Calculated properties

formula	symmetry	case	theory	remark	calculated band-gap energy [eV]	measured
tetragonal CsCuK4O2S	P4/mmm	-	PBEsol	-	1.23	-
alpha-quartz silicon(IV) oxide	-	+4.5% shear strain between [0001] and [11-20]	DD-r²SCANH	-	10.21	unstrained SiO2 (α-quartz, P3121): band gap 8.9 eV
Ru2Te	P63/mmc	-	HSE06	-	0.00	-
YCo2B2	Fddd	-	PBEsol	-	0.00	-
marcasite-type As2Os	-	-	HSE06, corrected for spin-orbit coupling	-	1.22	optical gap 0.9 eV (at 300 K, by optical reflection, on a polycrystal)
tetragonal barium copper sulfide fluoride (BaCuSF)	P4/nmm	on the r2SCAN structure	DD-RSH-CAM with spin-orbit coupling	-	3.74	band gap 3.2 eV (optical measurement)
trigonal Cl6CoNiTl	P312	-	HSE06	-	2.49	-
monoclinic Se6TiV2	C2/m	-	r²SCAN+rVV10	-	0.00	-
Au2In2Se3S	C2	-	r²SCAN+rVV10	-	1.55	-
CaTa3Ru4	Im-3m	-	r2SCAN	-	0.00	-
cubic niobium hemicarbide (Nb2C)	Fd-3m	-	r2SCAN	-	0.00	NbC0.5 (alloy, orthorhombic): band gap 0 eV (a metal, no gap)
cubic B6Co20V3	Fm-3m	-	r2SCAN	-	0.00	-
tetragonal AgI4Tl	I-4	at 3 GPa	WC	-	0.20	-
orthorhombic BaCoO5Tm2	Pnma	-	HSE06	4f levels left out	3.90	-
trigonal FeIrO6Sr	P312	-	HSE06	-	1.36	-
orthorhombic BaCuScSe3	Cmcm	on the lattice of BaScCuS3	HSE06	-	1.16	-
rhombohedral CsO8Te3Y	R-3	-	HSE06	-	4.67	-
orthorhombic BrErSe	Pmmn	on the lattice of ErSeI	MS-B86bl	doubtful: the gap is so narrow that the bands may be crossed or inverted	0.02	-
tetragonal PdRh2Si2	P4/mbm	-	r2SCAN	-	0.00	-
monoclinic K4O5Pd2S	Cm	-	DD-RSH-CAM	-	2.77	-
monoclinic C5H7BClNO2	Pc	-	HSE06	-	4.54	-
cubic O6PmRa2Sb	Fm-3m	-	r2SCAN	4f levels left out	4.45	-
rhombohedral Ba3Cu3Si2	R-3m	-	r2SCAN	-	0.00	-
orthorhombic Bi3Mg4SbSr2	Amm2	-	Hartree-Fock	-	5.03	-